{"formula": "BaB₂Se₆", "sg": "Cmce", "case": "holes in the valence band", "xc": "r²SCAN + SOC", "highest power factor over relaxation time (300 K) [×10¹⁰ W/(m K² s)]": 4.3, "highest power factor over relaxation time (600 K) [×10¹⁰ W/(m K² s)]": 12, "highest power factor over relaxation time (900 K) [×10¹⁰ W/(m K² s)]": 16}
{"formula": "tetragonal Ti₅Si₄(001)/hexagonal PtSb(101̄1) interface", "xc": "r²SCAN+rVV10", "work of separation [J/m²]": 3.31, "shortest distance across [Å]": 2.37, "contact potential [eV]": -1.40}
{"formula": "SmYb₄O₁₀B₃", "sg": "Cm", "xc": "HSE06", "remark": "4f levels left out", "computed band gap [eV]": 1.57}
{"formula": "Nb₅Ta₄", "sg": "P3̄m1", "case": "Pb_{Ta} (next to 8 Nb), 1 in 16", "xc": "r2SCAN", "density of states within about 0.4 eV of the Fermi level [states/eV per atom]": 1.204}
{"formula": "TiSe₂O₆", "sg": "P2₁/c", "case": "Hᵢ", "xc": "r²SCAN with HSE06 band edges", "emission width at 300 K (hole capture at charge 0) [eV]": 0.64}
{"formula": "ZB gallium arsenide", "case": "O_{As}–Mg_{Ga}", "xc": "HSE06", "binding energy (positive if they attract) (Mg_Ga(-1) + O_As(+1) → Mg_Ga–O_As(0)) [eV]": 1.37, "binding energy (positive if they attract) (Mg_Ga(-1) + O_As(0) → Mg_Ga–O_As(-1)) [eV]": 1.17}
{"formula": "ZrTiO4", "sg": "P-421m", "xc": "r²SCAN+rVV10", "computed band gap [eV]": 2.73, "measured": "ZrTiO4 (alloy, Pbcn): band gap 3.65 eV (diffuse reflectance at room temperature)"}
{"formula": "Hf₃In₂S₆", "sg": "C2/m", "xc": "r2SCAN", "colour CIELAB (L*)": 56, "colour CIELAB (a*)": 6, "colour CIELAB (b*)": -13, "colour CIELAB (C*)": 15}
{"formula": "Nd2(XeF2)5(AsF6)6", "sg": "C2/m", "xc": "HSE06", "remark": "4f levels left out", "computed least direct gap [eV]": 4.83, "computed band gap with spin-orbit coupling [eV]": 4.69, "computed least direct gap with spin-orbit coupling [eV]": 4.69}
{"formula": "GaRhPdTi", "sg": "I4̄m2", "xc": "r2SCAN", "volume [Å³ per atom]": 14.4}
{"formula": "ScP₃O₉ (scandium metaphosphate)", "sg": "Cc", "xc": "r²SCAN shifted to the HSE06 gap", "refractive index at 589 nm (along b)": 1.59, "refractive index at 589 nm (at 56° from c)": 1.60, "refractive index at 589 nm (at 19° from a)": 1.61}
{"formula": "tetragonal CdZnTe₂(100) [zincblende (110)]/trigonal Pr₂O₂Se(0001) interface", "xc": "r²SCAN+rVV10", "work of separation [J/m²]": 0.35, "shortest distance across [Å]": 2.26, "interface dipole [eV]": 0.79}
{"formula": "Al₁₀Mg₂La", "sg": "Fmmm", "xc": "r2SCAN", "permittivity at 633 nm (ε1)": -34, "permittivity at 633 nm (ε2)": 28}
{"formula": "CoZn5", "sg": "R32", "xc": "SevenNet-l3i5 (machine-learned potential)", "lowest optical phonon at the zone centre (negative if imaginary) [cm⁻¹]": 87.83}
{"formula": "WRu3CoSi5", "sg": "P4mm", "xc": "PBEsol", "elastic constant C33 [GPa]": 441.5, "elastic constant C44 [GPa]": 72.56, "Poisson's ratio (Hill average)": 0.351, "longitudinal speed of sound in a polycrystal [km/s]": 6.322, "transverse speed of sound in a polycrystal [km/s]": 3.026, "elastic Debye temperature [K]": 439.1}
{"formula": "TaNi7As2", "sg": "I4/mmm", "xc": "r2SCAN", "field gradient Vzz (Ta) [×10²¹ V/m²]": -0.91, "field gradient's asymmetry (Ta)": 0.00, "quadrupole coupling size (Ta) [MHz]": 69.7, "highest NQR line (Ta) [MHz]": 14.9, "field gradient Vzz (As) [×10²¹ V/m²]": 2.79, "field gradient's asymmetry (As)": 0.00}
{"formula": "NiTe (nickel(II) telluride)", "sg": "R3̄m", "xc": "r²SCAN+rVV10", "volume [Å³ per atom]": 21.0, "measured": "NiTe (P63/mmc): volume 18.15 Å³/atom (diffraction)"}
{"formula": "HgGa4P4Te", "sg": "R3m", "case": "-3.6% biaxial strain in the (0001) plane, other dimensions held", "xc": "PBEsol", "remark": "without LO-TO splitting", "highest zone-center phonon frequency [cm⁻¹]": 389}
{"formula": "In₂YCa₂", "sg": "Pnma", "xc": "r2SCAN", "formation energy [eV per atom]": -0.50}
{"formula": "SrPd3Li2", "sg": "P6/mmm", "xc": "PET-OMat-S (machine-learned potential)", "remark": "without LO-TO splitting", "highest zone-center phonon frequency [cm⁻¹]": 440}
{"formula": "Ti3C2", "sg": "R-3c", "case": "on the lattice of Mo3C2", "xc": "r2SCAN", "computed band gap [eV]": 0.00}
{"formula": "OsKRbF₆", "sg": "P312", "xc": "r2SCAN", "magnetisation [T]": 0.13}
{"formula": "Ca3MnFe2O8", "sg": "P21", "xc": "r²SCAN+U", "distance to the next valence band of its spin [eV]": 0.05}
{"formula": "(100) cubic Laves phase Rh₂Sr surface", "case": "terminated by half a layer of Sr over 2 Rh", "xc": "r2SCAN", "tensile surface stress averaged over directions [N/m]": 1.1}
{"formula": "rhombohedral iron(III) fluoride", "xc": "r²SCAN+U", "bulk modulus [GPa]": 25, "measured": "bulk modulus 12 GPa (powder, high-pressure energy-dispersive X-ray diffraction)"}
{"formula": "CuMg30VO32", "sg": "P4/mmm", "xc": "r²SCAN+U", "magnetisation [T]": 0.039, "spin polarisation at Fermi level [%]": 100}
{"formula": "(101̄0) MnScGe surface", "sg": "P6̄2m", "case": "terminated by Sc over Ge", "xc": "r2SCAN", "work function [eV]": 3.50}
{"formula": "Co₃Fe₅", "sg": "Im3̄m", "xc": "r2SCAN", "elastic constant (C11) [GPa]": 323, "elastic constant (C12) [GPa]": 147, "elastic constant (C44) [GPa]": 153}
{"formula": "Pd₂BaAs₂", "sg": "P4/mmm", "case": "holes in the valence band", "xc": "r²SCAN + SOC", "remark": "The undoped crystal's own electrons and holes change the coefficient by 10 μV/K or more up to 10²¹ per cm³ at 300 K, up to 10²¹ at 600 K and up to 10²¹ at 900 K, and the second set's often at heavier doping and lower temperature too. Those values, of which some even have their sign reversed, hang on the overlap, and on giving electrons and holes the same relaxation time. r2SCAN can close a real gap", "Seebeck coefficient at 900 K (doping 1e+18 per cm³) [μV/K]": -16, "Seebeck coefficient at 900 K (doping 1e+19 per cm³) [μV/K]": -16, "Seebeck coefficient at 900 K (doping 1e+20 per cm³) [μV/K]": -16, "Seebeck coefficient at 900 K (doping 1e+21 per cm³) [μV/K]": -19}
{"formula": "51R-SiC", "sg": "R3m", "xc": "r2SCAN", "gap slope with pressure [meV/GPa]": 0.9, "computed gap slope with log volume [eV]": -0.21, "computed least direct gap slope with log volume [eV]": -0.46, "hydrostatic bulk modulus [GPa]": 228, "measured": "SiC (3C, F-43m): pressure slope of the gap -3.4 meV/GPa (indirect gap, linear coefficient, optical absorption); SiC (β (cubic), F-43m): bulk modulus 224 GPa"}
{"formula": "LaCoBN", "sg": "P4/nmm", "xc": "r2SCAN", "colour CIELAB (L*)": 73, "colour CIELAB (a*)": -3, "colour CIELAB (b*)": 6, "colour CIELAB (C*)": 7}
{"formula": "(110) L21 AlAu₂Sc surface", "case": "6.9 Å film", "xc": "MS-B86bl", "remark": "doubtful", "density of states within about 0.2 eV of the Fermi level [states/eV per atom]": 0.499}